DFT results

formula	symmetry	system	functional	remark	result	experimental value
Ir2FeGa intermetallic	P4_2/mmc	-	r2SCAN	-	formation enthalpy -0.34 eV/atom	-
FrAs4O6Br	P6/mmm	-	r²SCAN+rVV10	-	mean atoms-in-molecules (AIM) basin volume for Fr 39.8 Å^3; mean atoms-in-molecules (AIM) basin volume for As 15.7 Å^3; mean atoms-in-molecules (AIM) basin volume for O 15.4 Å^3; mean atoms-in-molecules (AIM) basin volume for Br 36.2 Å^3	-
lithium neodymium samarium telluride (Li3Nd2SmTe6)	C2/m	-	r²SCAN+rVV10	-	density of states effective mass for electrons 1.0 m_e; N_c at 300 K 2.6e+19 per cm³; energy separation to the next conduction band 0.39 eV; effective mass of holes 0.52 m_e; density-of-states mass m_d* for holes 0.95 m_e; N_V (300 K) 2.3e+19 per cm³	-
La2MnIr4As3	P-4m2	-	HSE06	not the ground state; doubtful: it includes the strain energy of another functional's geometry	formation enthalpy -0.89 eV/atom	-
orthorhombic YGe(111) deposited on trigonal PtTe2(0001)	-	-	r²SCAN+rVV10	-	interface separation energy 0.962 J m⁻²; shortest interatomic distance across the interface 2.69 Å; Φ(YGe) − Φ(PtTe2) -0.730 eV	-
Mg7Zn intermetallic	P-6m2	neutral antisite zinc on the magnesium sublattice (site 1 of 3), 48-atom host supercell	HISS	doubtful	electronic DOS in a window of about ±0.4 eV centered on the Fermi energy 0.269 states/eV per atom	-
IrRh2Fe3Pd2	Fmmm	-	LDA	-	calculated bandgap 0.00 eV	-
Pd3Au2Al intermetallic	Cmmm	-	r2SCAN	-	DOS(E_F) (with SOC) 0.25 per eV per atom	-
MgBeCu2F8	P-1	-	BEEF-vdW	-	formation enthalpy -2.45 eV/atom	-
ZrTi2Ga intermetallic	P4/mmm	-	r2SCAN	-	maximum ρλ over the transport axes 33.5 ×10⁻¹⁶ Ω m²	-
Ti3MoGa2 intermetallic	P-3m1	-	r2SCAN	-	width of the hyperbolic energy window 0.00 eV; CIE 1976 a,b chroma 1; CIE L* 79; CIE a* 0.00; color coordinate b* -1; minimum plasma frequency over polarization directions 1.99 eV	-
Cu2HgSnS2Se2	Fmm2	-	r2SCAN	doubtful: the gap is so narrow that the bands may be crossed or inverted	calculated bandgap 0.07 eV	-
fluorite CdF2	Fm-3m	-	r2SCAN	-	mean atomic volume 13.0 Å^3/atom	volume = 13.03 Å³/atom (diffraction)
RaMgPH	P3m1	-	r2SCAN	-	m_h* (ab plane) 0.87 m_e; m_h* along c 2.9 m_e	-
Y4SiAsS2	P2/m	-	r2SCAN	-	unscreened Drude ħω_p 3.89 eV; lowest plasmon energy ħω_pl 16.68 eV; solar absorptance at zero transmittance 63 %; luminous transmittance of a 10 nm thick film 48 %; spectral width of the hyperbolic regime 0.00 eV; avg. Im ε_inter for λ from 800 to 2500 nm 3.0	-
VPd2Pt intermetallic	P4/mmm	-	r2SCAN	-	softest optical mode frequency at q = 0 (negative if unstable) 122.1 cm-1	-